DFT results

r2SCAN+U run on SrCo2(PO4)2 (P-1) (remark: without LO-TO splitting) finished: maximum zone-center phonon frequency (no LO-TO splitting) = 1157 cm⁻¹
r²SCAN run on LuInNb2O8 (Cm) (remark: without LO-TO splitting) finished: maximum zone-center phonon frequency (no LO-TO splitting) = 879 cm⁻¹
r²SCAN run on davanite (K2TiSi6O15) (remark: without LO-TO splitting) finished: maximum zone-center phonon frequency (no LO-TO splitting) = 1162 cm⁻¹
r²SCAN run on celestine (SrSO4) (Pnma) (remark: has imaginary modes; without LO-TO splitting) finished: maximum zone-center phonon frequency (no LO-TO splitting) = 1245 cm⁻¹; vs experiment: highest zone-centre phonon = 1190 cm⁻¹ (295 K, Raman spectroscopy)
r²SCAN run on K3Sn(HF2)F6 (C2/c) (remark: has imaginary modes; without LO-TO splitting) finished: maximum zone-center phonon frequency (no LO-TO splitting) = 1551 cm⁻¹
PBEsol run on CuAl2Se3I (Cm), at 4 GPa (remark: without LO-TO splitting) finished: maximum zone-center phonon frequency (no LO-TO splitting) = 404 cm⁻¹
PBEsol run on Y2SnN (R-3m) (remark: without LO-TO splitting) finished: maximum zone-center phonon frequency (no LO-TO splitting) = 406 cm⁻¹
r²SCAN run on LiNbO3-type ZnGeO3 (R3c) (remark: without LO-TO splitting) finished: maximum zone-center phonon frequency (no LO-TO splitting) = 751 cm⁻¹
MACE-MPA-0 (machine-learned potential) run on Hf2PtNiGe2 (R3m) (remark: without LO-TO splitting) finished: maximum zone-center phonon frequency (no LO-TO splitting) = 224 cm⁻¹
PET-MAD-S 1.6 (machine-learned potential) run on ordered W0.75Mo0.25O3 (Pmmm) (remark: without LO-TO splitting) finished: maximum zone-center phonon frequency (no LO-TO splitting) = 966 cm⁻¹
r²SCAN run on Pb2GeSiO8 (C2/m) (remark: without LO-TO splitting) finished: maximum zone-center phonon frequency (no LO-TO splitting) = 763 cm⁻¹
PBEsol run on Bi2O2ClBr, sheet, +2% biaxial strain in its plane (remark: without LO-TO splitting) finished: maximum zone-center phonon frequency (no LO-TO splitting) = 501 cm⁻¹
r2SCAN+rVV10 run on Bi2Ge2S5 (P-3m1) (remark: has imaginary modes; without LO-TO splitting) finished: maximum zone-center phonon frequency (no LO-TO splitting) = 281 cm⁻¹
HSE06 run on InAl2Sn (Fm-3m) (remark: without LO-TO splitting) finished: maximum zone-center phonon frequency (no LO-TO splitting) = 158 cm⁻¹
PBEsol run on Cd3MgS2Se2 (P3m1) (remark: without LO-TO splitting) finished: maximum zone-center phonon frequency (no LO-TO splitting) = 304 cm⁻¹
r²SCAN run on MoPd3 (I4/mmm) (remark: without LO-TO splitting) finished: maximum zone-center phonon frequency (no LO-TO splitting) = 221 cm⁻¹
PET-OMat-S (machine-learned potential) run on MgGa2 (P6/mmm) (remark: without LO-TO splitting) finished: maximum zone-center phonon frequency (no LO-TO splitting) = 169 cm⁻¹
PET-MAD-S 1.6 (machine-learned potential) run on ScNi4Au (F-43m), +1.2% uniaxial strain along [111] (remark: without LO-TO splitting) finished: maximum zone-center phonon frequency (no LO-TO splitting) = 363 cm⁻¹
PBEsol run on TaNi5 (P-62m), -4.5% uniaxial strain along [0001], other dimensions held (remark: without LO-TO splitting) finished: maximum zone-center phonon frequency (no LO-TO splitting) = 358 cm⁻¹
r2SCAN+rVV10 run on GeS (P2_1/m) (remark: without LO-TO splitting) finished: maximum zone-center phonon frequency (no LO-TO splitting) = 319 cm⁻¹
PBEsol run on Ba2CaS3 (Immm), on the lattice of Ba2SrS3 (remark: without LO-TO splitting) finished: maximum zone-center phonon frequency (no LO-TO splitting) = 214 cm⁻¹
MACE-MPA-0 (machine-learned potential) run on cubic Laves phase NbCr2, +1.5% biaxial strain in the (001) plane (remark: without LO-TO splitting) finished: maximum zone-center phonon frequency (no LO-TO splitting) = 296 cm⁻¹
PBEsol run on CoInSi (P2_1/m), +1% biaxial strain in the (010) plane (remark: without LO-TO splitting) finished: maximum zone-center phonon frequency (no LO-TO splitting) = 401 cm⁻¹
PBEsol run on Ga2GeSe (I-42d) (remark: without LO-TO splitting) finished: maximum zone-center phonon frequency (no LO-TO splitting) = 289 cm⁻¹